First-principles data

Formula & Space group & Case & Method & Remark & Result & experimental value \\
\hline
gold gallium aluminum antimonide Au3GaAlSb5 & R3m & - & HSE06 & - & volume per atom 29.1 Å^3/atom & - \\
dicalcium plumbide & Fm-3m & - & r2SCAN & - & volume per atom 36.4 Å^3/atom & - \\
EuCuAs & P63/mmc & - & r2SCAN & - & principal component of the electric field gradient at the europium site -2.86 ×10²¹ V/m²; EFG asymmetry parameter η at the Eu site 0.00; magnitude of the Eu quadrupole coupling constant 62.4 MHz; highest zero-field quadrupole resonance frequency of the Eu nuclei 18.7 MHz; principal component of the electric field gradient at the copper site 8.34 ×10²¹ V/m²; EFG asymmetry parameter η at the Cu site 0.00 & - \\
Y5Bi4As & I4/mmm & - & r2SCAN+rVV10 & - & unscreened Drude plasma energy 1.86 eV; lowest plasmon energy 15.12 eV; fraction of incident sunlight absorbed by an opaque specimen 60 %; daylight transmittance of a 10 nm film 33 %; spectral width of the indefinite-permittivity range 0.00 eV; interband ε2 averaged over 800–2500 nm 8.8 & - \\
D022 vanadium trialuminide & I4/mmm & - & B3LYP & - & lattice constant a 3.753 angstrom; c lattice constant 8.321 angstrom & a = 3.78, c = 8.33 Å (D0_22) \\
Sc2Co2Si & Immm & - & r2SCAN & - & intraband plasma frequency 3.43 eV; vF,rms 3.86 ×10⁵ m/s; λ × ρ0 19.3 ×10⁻¹⁶ Ω m²; plasma frequency along the direction where it is lowest 1.96 eV; plasma frequency along the direction where it is highest 5.10 eV; ρλ product along the best axis 9.82 ×10⁻¹⁶ Ω m² & - \\
nickel platinum germanide Ni15PtGe4 & P4/mmm & - & r2SCAN & - & density of states at the Fermi level with spin-orbit coupling 0.89 per eV per atom & - \\
barium niobium oxide BaNb7O9 & P4/mmm & - & r2SCAN & - & phonon cutoff energy 79 meV & - \\
In2O(AsO4) & P-1 & - & r2SCAN & - & As 4p orbital occupancy per atom 1.2; occupied As 4p band center relative to the valence band maximum -5.97 eV; O 2p orbital occupancy per atom 4.9; occupied O 2p band center relative to the valence band maximum -3.48 eV & - \\
Mg6In2Ga & P-62m & - & r2SCAN & metallic, and in good metals electrons carry most of the heat & B/G ratio 2.23; longitudinal sound velocity 4.48 km/s; vt 2.37 km/s; Debye sound velocity vD 2.65 km/s; θD 283 K; minimal lattice thermal conductivity (k_min) 0.66 W/mK & - \\
K4CdCl6 & R-3c & (01-12) surface, ending in Cl over K, from the bulk band edges & r2SCAN+rVV10 & - & surface ionization potential (IP) 7.83 eV & - \\
La4N2S3 & C2/c & - & r2SCAN & - & volume per atom 23.8 Å^3/atom & - \\
β-gallium oxide & C2/m & C–In complex (CO–InGa) & HSE06 & - & (0/-1) CTL above the VBM 3.74 eV; (0/-1) CTL below the CBM 0.44 eV; (-1/-2) CTL above the VBM 3.77 eV; (-1/-2) CTL below the CBM 0.41 eV & - \\
intermetallic Ti2TaNb8 & C2/m & - & r2SCAN & metallic, and in good metals electrons carry most of the heat & B/G ratio 7.00; longitudinal sound velocity 4.72 km/s; vt 1.63 km/s; Debye sound velocity vD 1.86 km/s; θD 212 K; minimal lattice thermal conductivity (k_min) 0.65 W/mK & - \\
niobium nickel telluride NbNi2Te3 & P2_1/m & - & HSE06 & - & calculated SOC-corrected band gap 0.00 eV & - \\
TlAgPuCl6 & P-31c & - & r2SCAN+U & - & magnitude of the Cl quadrupole coupling constant 11.5 MHz; highest zero-field quadrupole resonance frequency of the Cl nuclei 6.30 MHz & - \\
calcium cadmium arsenide Ca2CdAs2 & Cmc2_1 & - & r2SCAN+rVV10 & - & heat of formation -1.12 eV/atom & - \\
BiOBr(001) grown on Bi2OS2(001) & - & - & r2SCAN+rVV10 & - & work of separation 0.349 J/m^2; shortest interatomic distance across the interface 3.45 angstrom; interface dipole Δ -0.0445 eV & - \\
BIBO (bismuth triborate) & - & - & HSE06 & - & calculated electronic band gap 5.29 eV & band gap = 4.55 eV (single crystal) \\
rubidium thallium copper oxide RbTlCu2O2 & P-4m2 & - & r2SCAN+U & - & mass per unit volume 6.08 g/cm3; E_hull (compound itself excluded from the hull) 18 meV per atom & - \\
intermetallic Ba3La & P-6m2 & - & r2SCAN & - & mean Bader charge on barium atoms 0.20 e; mean Bader charge on lanthanum atoms -0.57 e & - \\
nickel silver sulfide Ni6AgS8 & R-3 & substitutional Cl impurity at the S site (ClS) (next to 1 Ag and 3 Ni), 1 in 16 & HSE06 & doubtful: it includes the strain energy of another functional's geometry & substitution energy E_sub -0.14 eV & - \\
bismuth titanate & Cc & - & r2SCAN & - & C11 117 GPa; C12 72.4 GPa; C13 50.7 GPa; C22 206 GPa; C23 16.7 GPa; C33 156 GPa & - \\
ordered Ba0.5Sr0.5Si & Amm2 & - & r2SCAN & - & bulk elastic modulus 40 GPa & - \\
yttrium indium selenide Y7InSe5 & Cmcm & - & r2SCAN+rVV10 & - & principal component of the electric field gradient at the indium site 6.58 ×10²¹ V/m²; EFG asymmetry parameter η at the In site 0.21; magnitude of the In quadrupole coupling constant 123 MHz; highest zero-field quadrupole resonance frequency of the In nuclei 20.4 MHz & - \\
YAlGeO5 & Pbam & electrons & r2SCAN+SOC & - & Seebeck coefficient (1e+18 cm⁻³ doping, 300 K) -404 uV/K; Seebeck coefficient (1e+19 cm⁻³ doping, 300 K) -214 uV/K; Seebeck coefficient (1e+20 cm⁻³ doping, 300 K) -70 uV/K & - \\
intermetallic YCu2Ga5 & Immm & - & r2SCAN & - & colour parameter L* 87; CIELAB a* -2; yellowness (b*) 1; C* (CIELAB color) 2 & - \\
scandium tungsten oxide Sc6WO12 & R-3 & - & r2SCAN & - & B/G ratio 2.17; longitudinal sound velocity 7.66 km/s; vt 4.09 km/s; Debye sound velocity vD 4.57 km/s; θD 606 K; minimal lattice thermal conductivity (k_min) 1.7 W/mK & - \\
intermetallic Pd8Li & I4/mmm & - & HSE03 & - & volume per atom 14.6 Å^3/atom & - \\
NbTiN & P4/nmm & - & PBEsol & - & bulk elastic modulus 214 GPa & - \\
intermetallic Sr3Pt7Ag2 & R-3m & - & r2SCAN & - & Pt 5d orbital occupancy per atom 9.2; centre of gravity of the occupied Pt 5d states with respect to the Fermi energy -3.00 eV; Ag 4d orbital occupancy per atom 9.8; centre of gravity of the occupied Ag 4d states with respect to the Fermi energy -4.92 eV & - \\
(010) Ag3PSe4 surface & Pmn2_1 & terminated by 2 Se, with 2 Ag beneath, from the bulk band edges & HSE06 & - & E_vac − E_CBM 4.35 eV & - \\